Computed values

As measured, I (Cmce) has a volume of 41.15 Å³/atom (100 K, diffraction). orthorhombic I [Cmce] was studied in RPBE (remark: it relaxed far from the starting structure), where its average volume per atom equals 69 A^3/atom.

Ba3GeS2O3 [R3m] was studied in PBEsol, where its average volume per atom equals 23 A^3/atom.

Within r2SCAN, Sn5AgAs4 [I4/mmm] is found to have an average volume per atom of 24 A^3/atom.

Within r2SCAN, Sc12Pt6In [Im-3] is found to have an average volume per atom of 21 A^3/atom.

Within r²SCAN+U+rVV10, RbHgFe2Br8 [P-1] is found to have an average volume per atom of 33 A^3/atom.

Within r²SCAN+rVV10, SnSi7 [P-43m] is found to have an average volume per atom of 22 A^3/atom.

Within r2SCAN, GaTi3N2 [P63/mmc] is found to have an average volume per atom of 12 A^3/atom.

In experiments on AlCu2Ti (Fm-3m), the volume is 13.66 Å³/atom (diffraction). Within HISS, AlCu2Ti [Fm-3m] is found to have an average volume per atom of 13 A^3/atom.

ReNbS3Se [P3m1] was studied in SCAN+rVV10 (remark: doubtful: the cell isn't fully relaxed), where its average volume per atom equals 19 A^3/atom.

Within r²SCAN+U, WMgBaF7 [P2_1/c] is found to have an average volume per atom of 14 A^3/atom.

CdGe4Si4S [R3m] was studied in r2SCAN, where its average volume per atom equals 22 A^3/atom.

Within r2SCAN, Y2FeRh5B2 [P4/mbm] is found to have an average volume per atom of 14 A^3/atom.